Reported measurements

[experimental] H5C2N5 (P21/c, 48 atoms per cell, 293 K, diffraction): volume of the conventional unit cell = 418.1 Å³, or 8.71 Å³ per atom
[experimental] MgTm2Se4 (normal spinel, Fd-3m, 56 atoms per cell, powder XRD): volume of the conventional unit cell = 1515 Å³, or 27.05 Å³ per atom
[experimental] MnS (NaCl type (B1), Fm-3m, Z = 4, 130 K): volume of the conventional unit cell = 140 Å³, or 17.50 Å³ per atom
[experimental] Pr3Cu4Sn4 (Immm, Z = 2, powder diffraction): volume of the conventional unit cell = 478.4 Å³, or 21.74 Å³ per atom
[experimental] PH11C5N2O5 (P-1, 48 atoms per cell, 120 K, diffraction): volume of the conventional unit cell = 447.1 Å³, or 9.31 Å³ per atom
[experimental] Dy7InCo4Ge12 (P4/m, 24 atoms per cell, 293 K, diffraction): volume of the conventional unit cell = 447.8 Å³, or 18.66 Å³ per atom
[experimental] AgInCr4S8 (F-43m, Z = 4, single crystal, single-crystal XRD): volume of the conventional unit cell = 1061 Å³, or 18.95 Å³ per atom
[experimental] LaHg2 (C32, P6/mmm, Z = 1): volume of the conventional unit cell = 77.36 Å³, or 25.79 Å³ per atom
[experimental] LiLuF4 (I41/a, 24 atoms per cell): volume of the conventional unit cell = 277.6 Å³, or 11.57 Å³ per atom
[experimental] CdS (wurtzite, P63mc, 4 atoms per cell, 300 K): volume of the conventional unit cell = 99.6 Å³, or 24.90 Å³ per atom
[experimental] Cs3Sb2I9 (P-3m1, Z = 1): volume of the conventional unit cell = 637.7 Å³, or 45.55 Å³ per atom
[experimental] Fe5Si3 (D8_8, P63/mcm, Z = 2): volume of the conventional unit cell = 184.4 Å³, or 11.52 Å³ per atom
[experimental] K3Ag2F7 (Ccce, Z = 4, 293 K, diffraction): volume of the conventional unit cell = 819.9 Å³, or 17.08 Å³ per atom
[experimental] CsF (rock salt, Fm-3m, Z = 4, X-ray diffraction): volume of the conventional unit cell = 221.4 Å³, or 27.68 Å³ per atom
[experimental] UGeSe (I4/mmm, 12 atoms per cell, diffraction): volume of the conventional unit cell = 262.4 Å³, or 21.87 Å³ per atom
[experimental] TlInS2 (P63/mmc, Z = 2, diffraction): volume of the conventional unit cell = 187.4 Å³, or 23.43 Å³ per atom